At the r2SCAN+U level, hexagonal molybdic anhydride (MoO₃) [P6₃/mcm] shows a computed band-gap energy of 1.43 eV. Experiment gives MoO3 (Pnma) an optical gap of 3.05 eV (direct edge, optical spectra). According to DFT (PBEsol), a (101̄0)-oriented hexagonal Sn₃AuCa₃Ge₂ surface [P6̄2m] (19.6-Å-thick slab) has a specific surface energy of 0.62 J m-2. At the r2SCAN meta-GGA level, monoclinic Pt₂IrLa₆N [P2₁/c] shows a DOS(EF) (with SOC) of 0.79 per eV per atom and an atomization energy per atom with SOC of 5.44 eV/atom. At the DFT (PBEsol) level, a (100)-oriented tetragonal CrLiKO₄ surface [I4̄] (11.0-Å-thick slab) shows a specific surface energy of 0.16 J m-2. According to r2SCAN meta-GGA, monoclinic Al₅Ca₂ [C2/m] (remark: metallic, and in good metals electrons carry most of the heat) has a bulk-to-shear modulus ratio of 1.43, a longitudinal sound velocity of 6.76 km s⁻¹, a transverse wave speed cT of 4.06 km s⁻¹, a mean sound velocity vm of 4.49 km s⁻¹, a Debye temp. of 480 K and a minimum lattice thermal conductivity of 1.1 W m⁻¹ K⁻¹. According to r2SCAN+rVV10, monoclinic CrLiRbTe₃ [P2₁/m] has an atomic volume of 29.4 Å^3/atom. According to r2SCAN meta-GGA, Ba2SrRuO6 [I4/m] (remark: not the ground state) has a minimum optical phonon frequency ω_min at the Γ point (imaginary modes negative) of 42.05 1/cm. At the r2SCAN meta-GGA level, tetragonal MgLaSr₂ [P4mm] shows a magnetization of 0.087 T and a degree of spin polarisation at the Fermi energy of 44 %. According to r2SCAN meta-GGA, rhombohedral tribasic barium phosphate (Ba₃(PO₄)₂) [R3̄m] has an αe of 4.87, an electron polaron stabilization energy of 216 meV, an e⁻ polaron eff. mass of 3.9 m_0, a hole Fröhlich coupling constant of 7.70 and an effective LO phonon energy ħω_LO of 41 meV. At the DFT (PBEsol) level, rhombohedral strontium zincate (SrZnO₂) [R3̄m] shows a ΔHf of -2.04 eV/atom. At the r2SCAN+U level, orthorhombic MoCd₂NaF₈ [Cmmm] shows an average partial charge on sodium by Bader partitioning of 0.91 e, an average partial charge on cadmium by Bader partitioning of 1.53 e, an average partial charge on molybdenum by Bader partitioning of 2.18 e and an average partial charge on fluorine by Bader partitioning of -0.77 e. According to HSE06 + SOC, p-type conduction in monoclinic magnesium metaphosphate (MgP₂O₆) [C2/c] has a maximum power factor per unit relaxation time (PF/τ) at 300 K of 11 ×10¹⁰ W/(m K² s), a maximum power factor per unit relaxation time (PF/τ) at 600 K of 11 ×10¹⁰ W/(m K² s) and a maximum power factor per unit relaxation time (PF/τ) at 900 K of 10 ×10¹⁰ W/(m K² s). According to HSE06 + SOC, holes in In3AlF6 [Fmmm] has a maximum power factor per unit relaxation time (PF/τ) at 300 K of 12 ×10¹⁰ W/(m K² s), a maximum power factor per unit relaxation time (PF/τ) at 600 K of 24 ×10¹⁰ W/(m K² s) and a maximum power factor per unit relaxation time (PF/τ) at 900 K of 37 ×10¹⁰ W/(m K² s). According to r2SCAN meta-GGA, orthorhombic PtTa₃N [Cmcm] has a ΔHf of -0.84 eV/atom. At the r2SCAN+rVV10 level, orthorhombic VSr₂S₄ [Pnn2] (for T = 300 K) shows a median mean free path Λ of thermal energy carriers of 11 nm, a median velocity of the phonons responsible for heat conduction of 2.0 km s⁻¹ and a median lifetime of heat-carrying phonons of 4.6 ps. At the r2SCAN meta-GGA level, the (N(O)–La(Zr)) defect complex in monoclinic zirconium(IV) oxide shows a metastable (2+/3+) charge transition level above the VBM of 0.97 eV, a metastable (+/2+) charge transition level above the VBM of 0.70 eV, a metastable (-/0) charge transition level above the VBM of 1.63 eV and a metastable (2-/-) charge transition level above the VBM of 1.40 eV. According to r2SCAN meta-GGA, rhombohedral Th₈Al₁₂La₆CaNaSi₁₂O₂₀ [R3̄m] has an atomic volume of 18.1 Å^3/atom. At the r2SCAN+rVV10 level, rhombohedral dibismuth tritelluride (Bi₂Te₃) [R3̄m] shows a computed E_CBM − E_VBM with spin-orbit coupling of 0.11 eV. Measurements on Bi2Te3 (rhombohedral, R-3m) find a band gap of 0.14 eV (ceramic, 300 K, FTIR optical absorption). According to DFT (PBEsol), trigonal Be₁₂SiB₆ [P3m1] (wavelength: 633, thickness: 10) has a lowest plasma energy ħω_p over all polarisations of 3.11 eV, an ωp,mid/ωp,max (principal values) of 1, a spectral width of the transparent region above the lowest plasmon frequency of 0.00 eV, a R at 633 nm of 26 %, a localised surface plasmon Q factor (−ε1/ε2) for 633 nm light of 0.00 and a L* of 52. At the HSE06 hybrid DFT level, neutral Li(Ti) (6-fold site) in rhombohedral Ti₂FeLiO₆ [R3] (40-atom simulation cell, with respect to the elemental phases) (remark: not the ground state; doubtful: it includes the strain energy of another functional's geometry) shows a formation enthalpy of 10.92 eV. According to r2SCAN meta-GGA, Heusler SnFeCo₂ [Fm3̄m] has an incompressibility of 182 GPa. At the r2SCAN meta-GGA level, tetragonal In₄Rh₅Hf [P4/mmm] shows a DOS(EF) (with SOC) of 0.50 per eV per atom. At the r2SCAN meta-GGA level, a (213̄0)-oriented hexagonal SnCuTm surface [P6₃/mmc] (terminated by half a plane of Tm over CuSn) shows a displacement of surface thulium atoms away from the middle of the slab of -0.36 angstrom. According to r2SCAN meta-GGA, CdIn2GeN4 [I-42m] (at 300 K) has a median mean free path Λ of thermal energy carriers of 240 nm, a median velocity of the phonons responsible for heat conduction of 3.1 km s⁻¹ and a median lifetime of heat-carrying phonons of 72 ps. At the HSE06 hybrid DFT level, Cu(Sr) in monoclinic Cu₂Sr₄O₇ [P2₁/c] (on the 4e position, fractional coordinates 0.29, 0.22, 0.21) shows a (0/+) charge transition level above the VBM of 0.31 eV and a (0/+) charge transition level below the CBM of 1.86 eV. According to r2SCAN meta-GGA, orthorhombic PtNbGe [Pnma] has an atomic volume of 16.0 Å^3/atom. According to r2SCAN with HSE06 band edges, O(F) in orthorhombic platinum(IV) fluoride (PtF₄) [Fdd2] (16b site (0.12, 0.09, 0.26)) has a (0/+) charge transition level above the VBM of 0.50 eV, a (0/+) charge transition level below the CBM of 2.93 eV, a (-/0) charge transition level above the VBM of 2.71 eV and a (-/0) charge transition level below the CBM of 0.72 eV. According to AM05, tetragonal SnZn₂Se₄ [P4̄2m] has an atomic volume of 25.0 Å^3/atom. According to r2SCAN meta-GGA, orthorhombic Ga₃Co₅ [Cmmm] has an average on-site force constant of Co of 148 N/m and an average on-site force constant of Ga of 162 N/m. At the r2SCAN+rVV10 level, monoclinic hafnium triselenide (HfSe₃) [P2₁/m] (for T = 600 K) shows a cubic anharmonicity of the forces at classical thermal amplitudes as a percentage of the harmonic term of 25, a percentage contribution of four-phonon processes to the scattering of heat-carrying phonons of 18 and a tunnelling contribution as a percentage of thermal conductivity of 6. At the r2SCAN meta-GGA level, Ba2In2O5 [Pmm2] shows a shortest In–O distance of 2.03 angstrom and a shortest Ba–O distance of 2.64 angstrom. According to r2SCAN with HSE06 band edges, V(Cu) in monoclinic CuYSe₂ [P2/m] (at the allowed chemical potentials that minimize its formation energy) has a ΔHf (EF = E_VBM + Eg/2) of 0.05 eV.